r²SCAN run on silver gallate (I4̄2d, #122) finished: bulk modulus B = 114 GPa [experimental value: AgGaO2 (3-layer polytype, R-3m): bulk modulus = 169 GPa (powder, synchrotron XRD to 9.7 GPa)]
r²SCAN run on Zr₂FeNiSb₂ (I4̄2d, #122) finished: Zr root mean square displacement (1D RMSD) at 0 K = 0.034 Å, Fe root mean square displacement (1D RMSD) at 0 K = 0.038 Å, Ni root mean square displacement (1D RMSD) at 0 K = 0.040 Å, Sb root mean square displacement (1D RMSD) at 0 K = 0.032 Å
HSE06 run on BiCu3S3 (P212121), Bi on S's site, site 4a at 0.12 0.55 0.75 finished: transition level ε(+/0) measured from the VBM = 0.28 eV, transition level ε(+/0) measured down from the CBM = 1.43 eV, transition level ε(0/−) measured from the VBM = 0.66 eV, transition level ε(0/−) measured down from the CBM = 1.04 eV
r²SCAN run on Mg₂Ir₃Sb (P3̄m1, #164) finished: atomic volume = 15 Å3/atom
r²SCAN run on Hf₀.₅₄Lu₀.₄₆O₁.₁N₀.₄₅ glass (remark: a learned potential made the glass) finished: total dielectric constant (electronic + ionic) = 20.317
r2SCAN+rVV10 run on PbInBr₃ (P2₁/m, #11) finished: calculated energy band gap = 2.3 eV
r2SCAN+rVV10 run on C₄N₂S₂BrCl (Pnma, #62) finished: average QTAIM charge of C = 0.45 e, average QTAIM charge of N = -1.32 e, average QTAIM charge of S = 0.49 e, average QTAIM charge of Br = 0.02 e, average QTAIM charge of Cl = -0.15 e
r²SCAN run on Nb₂CoAl₃(101̄0) slab (P6₃/mmc, #194), 13.3 Å thick finished: γ_surf = 2.1 J/m2
PET-MAD-S 1.6 (machine-learned potential) run on Pt2Cu2AsPS4 (Cm) finished: Voigt–Reuss–Hill shear modulus = 40.20 GPa, E_Hill = 107.3 GPa, frequency of the highest optical mode at Γ in the computed cell = 420.3 1/cm, mixing enthalpy with respect to Cmc21 PtCuPS₂ and Cmc21 PtCuAsS₂ = 3.387 meV/atom, Poisson's ratio (Voigt–Reuss–Hill average) = 0.335, polycrystalline longitudinal sound velocity = 4.719 km/s
PET-OMAD-S (machine-learned potential) run on lithium hydride (Fm3̄m, #225) finished: Voigt–Reuss–Hill shear modulus = 37.76 GPa, E_Hill = 84.75 GPa, frequency of the highest optical mode at Γ in the computed cell = 1030 1/cm, Poisson's ratio (Voigt–Reuss–Hill average) = 0.122, polycrystalline longitudinal sound velocity = 10.18 km/s, speed of sound (shear waves, polycrystal) = 6.681 km/s [experimental value: shear modulus = 35.6 GPa (powder, ultrasonic pulse-echo), Young's modulus = 77.6 GPa (powder, ultrasonic pulse-echo), Poisson's ratio = 0.106 (isotropic average of measured elastic constants), longitudinal speed of sound = 10.05 km/s (polycrystal, 298 K, 7Li isotope, ultrasound), transverse speed of sound = 7.18 km/s (polycrystal, 298 K, 6Li isotope, ultrasound)]
r²SCAN run on K₄PbO₄ (P1̄, #2), evaluated at temperature T = 300 K finished: median MFP of heat-carrying phonons = 15 nm, median heat-carrier speed = 1.8 km/s, τ_median of heat-conducting phonons = 7.0 ps
r²SCAN run on MgHg₂CdSe₄(001) slab (I4̄2m, #121) finished: γ_surf = 0.2 J/m2
r2SCAN+rVV10 run on Ca₂ZnSb₂ (Ibam, #72), evaluated at temperature T = 300 K finished: median MFP of heat-carrying phonons = 42 nm, median heat-carrier speed = 2.1 km/s, τ_median of heat-conducting phonons = 20 ps
r2SCAN+rVV10 run on InSb₂Se (P2₁/m, #11) finished: intensity reflection coefficient at 450 nm = 58 %, intensity reflection coefficient at 550 nm = 54 %, intensity reflection coefficient at 633 nm = 53 %, intensity reflection coefficient at 650 nm = 53 %
r²SCAN run on YMgPd₄ (F4̄3m, #216) finished: unscreened plasma frequency = 4.23 eV, Fermi velocity vF (rms) = 5.51 ×10⁵ m/s, figure of merit ρ0λ = 15.8 ×10⁻¹⁶ Ω m²
r²SCAN run on YMgZnIn (F4̄3m, #216) finished: calculated energy band gap = 0.0 eV
r2SCAN+D3(BJ) run on cuprous cyanide (P6mm, #183) finished: ρ_calc = 3.368 g/cm³, mean nearest-neighbour distance = 1.376 Å, a = 3.267 Å, c lattice constant = 4.778 Å, mean Cu-site bond distance (CN = 2) = 1.808 Å [experimental value: CuCN (phase not stated): density = 2920 kg/m³, or 2.92 g/cm³ (298 K)]
r²SCAN run on Au4GaAl (P4/mmm) finished: ρ_calc = 14.6 g/cm³
r²SCAN run on EuMg₂OsH₈ (P3̄m1, #164) finished: m*_DOS (electrons) = 0.93 m_e, effective DOS Nc (T = 300 K) = 2.3e+19 cm⁻³, energy difference from the first conduction band to the next with the same spin = 1.21 eV, energy of the opposite-spin conduction band minimum above the CBM = 0.25 eV, effective mass of a hole (m*h) = 2.5 m_e, m*_DOS,h = 1.7 m_e
r²SCAN run on Sc₈CO₃S₃ (R3̄m, #166) finished: number of electrons in occupied 3p states per S atom = 4.7, sulfur 3p band centre (filled states only, Fermi level at zero) = -5.37 eV
r2SCAN+rVV10 with HSE06 band edges run on cubic YNiBi(110)/cubic HfPdSn(110) finished: valence band offset (YNiBi relative to HfPdSn) = 0.157 eV, conduction band offset (YNiBi relative to HfPdSn) = -0.205 eV
Meep, on r2SCAN with the gap of HSE06 run on BiScCl6 (R3) finished: wire-grid polarizer extinction ratio at 193 nm = 49.5 dB, transmittance of the wire-grid polariser at a wavelength of 193 nm = 28 %
r2SCAN+SOC run on AgGe₂As₃ (Cc, #9), n-type carriers (remark: The undoped crystal's own electrons and holes change the coefficient by 10 μV/K or more up to 10²⁰ per cm³ at 300 K, up to 10²⁰ at 600 K and up to 10²⁰ at 900 K, and the second set's often at heavier doping and lower temperature too. Those values, of which some even have their sign reversed, hang on the overlap, and on giving electrons and holes the same relaxation time. r2SCAN can close a real gap. HSE06 gives these bands no gap) finished: 900 K Seebeck coefficient when doped to 1e+18 carriers per cubic centimeter = -12 uV/K, 900 K Seebeck coefficient when doped to 1e+19 carriers per cubic centimeter = -14 uV/K, 900 K Seebeck coefficient when doped to 1e+20 carriers per cubic centimeter = -34 uV/K, 900 K Seebeck coefficient when doped to 1e+21 carriers per cubic centimeter = -68 uV/K
r²SCAN run on tribarium silicate (P4̄3m, #215) (remark: signs depend on the cell's orientation) finished: ionic contribution to the Pockels coefficient r41 = -2.55 pm/V